DFT results

Within vdW-DF-C09, Sr$_{2}$ZnN$_{2}$ [I4/mmm] is found to have a mean atomic volume of 18 Å³/atom. In the lab, it shows a volume of 19.24 Å³/atom (diffraction).

Within r²SCAN+rVV10, TlLaSe$_{3}$ [P2$_{1}$/m] is found to have a net magnetization of 0.0 μB per atom.

Within r²SCAN, Na$_{2}$HgO$_{2}$ [I4/mmm] is found to have a mass density of 6.10 g/cm³.

An atomically thin sheet of trigonal iridium ditelluride (2 layers) was studied in PBE+D3(BJ), where its energy of cleavage equals 1.1 J/m2.

Within LDA, Cr3Si-type V$_{3}$Pt is found to have a heat of formation of -0.5 eV per atom.

Heusler ScPd$_{2}$Al [Fm$\bar{3}$m] was studied in PBEsol, where its mean atomic volume equals 16 Å³/atom.

SrCu$_{2}$O$_{3}$ [Pmmm] was studied in r²SCAN, where its net magnetization equals 0.0 μB per atom.

Within PBEsol, Pt (platinum) (+1.5% uniaxial strain along [110]) is found to have a DOS within ~0.2 eV of E$_{F}$ of 1.758 states/eV per atom, an avg. Fermi velocity v$_{F}$ of 4.357 10⁵ m/s, a free-carrier plasma energy averaged over all directions of 8.825 eV, a ρ$_{0λ}$ averaged over transport directions of 3.494 10⁻¹⁶ Ω m², a strain energy E$_{s}$ of 1.668 meV/atom and a stress along the uniaxial loading direction (positive for tension) of 2.256 GPa. When unstrained Pt (fcc, Fm-3m) is measured, the plasma energy is 5.15 eV (optical).

AuInMn$_{3}$O$_{8}$ [Cm] was studied in PBE, where its net magnetization equals 0.7 μB per atom.

Within HSE06, PbB$_{2}$O$_{3}$F$_{2}$ [P31m] is found to have a calculated direct band gap of 6.94 eV.

Within PBE+D3(BJ), LaIn$_{3}$ [Pm$\bar{3}$m] (+1.5% uniaxial strain along [110]) is found to have a DOS within ~0.2 eV of E$_{F}$ of 0.527 states/eV per atom, a strain energy E$_{s}$ of 1.641 meV/atom and a stress along the uniaxial loading direction (positive for tension) of 1.231 GPa.

Within r²SCAN, TlCa$_{2}$SbTe$_{4}$ [Cmmm] is found to have a net magnetization of 0.0 μB per atom.

cubic caesium silver antimony chloride (at 2 GPa) was studied in MS2, where its calculated band gap E$_{g}$ equals 1.3 eV.

Within r²SCAN+rVV10, TlScZrS$_{4}$ [C2/c] is found to have a net magnetization of 0.0 μB per atom.

Cs$_{2}$ZnO$_{2}$ [I4/mmm] was studied in r²SCAN, where its mean atomic volume equals 27 Å³/atom.

MoF$_{3}$ (molybdenum(III) fluoride) [R$\bar{3}$c] was studied in HSE06, where its calculated band gap E$_{g}$ equals 4.1 eV.

Within r²SCAN+rVV10, VO$_{2}$(ClO$_{2}$) [P1] is found to have a mean atomic volume of 13 Å³/atom.

Within r²SCAN, Ra$_{2}$NiPdH$_{6}$ [I4mm] is found to have a net magnetization of 0.0 μB per atom.

ordered AlP$_{0.5}$Sb$_{0.5}$ [P$\bar{4}$m2] was studied in PBEsol, where its lowest zone-center optical phonon frequency (negative if imaginary) equals 90.38 cm^-1, its directionally averaged lattice thermal conductivity κ$_{L}$ at 300 K equals 32.52 W m⁻¹ K⁻¹, its κ$_{ph}$(300 K) perpendicular to the c axis equals 36.38 W m⁻¹ K⁻¹, its κ$_{L}$ along the c axis at 300 K equals 24.79 W m⁻¹ K⁻¹ and its κ$_{l}$,avg (300 K, no isotope scattering) equals 33.32 W m⁻¹ K⁻¹.

Within PET-OMat-S (machine-learned potential), Cs4V2S5 [Cm] (-2.4% biaxial strain in the (010) plane, other dimensions held) is found to have a strain energy E$_{s}$ of 3.460 meV/atom and an average in-plane normal stress (+ tensile, − compressive) of -0.524 GPa.

Within PBEsol with the coupling to phonons, Ti$_{3}$NbAu$_{2}$C$_{2}$ [P3m1] is found to have an electronic specific heat coefficient γ of 25.97 mJ/(mol K²).

zinc-blende cadmium(II) selenide [F$\bar{4}$3m] was studied in r²SCAN (remark: doubtful: it includes the strain energy of another functional's geometry), where its heat of formation equals -0.8 eV per atom. Experimentally, CdSe (α (hexagonal), P63mc) has a formation enthalpy of -136 kJ/mol (298 K).

Within r²SCAN+rVV10, GePH [P3m1] is found to have a mean atomic volume of 19 Å³/atom.

Within r²SCAN, VCrRh6 [Fm-3m] is found to have a compression modulus of 256 GPa.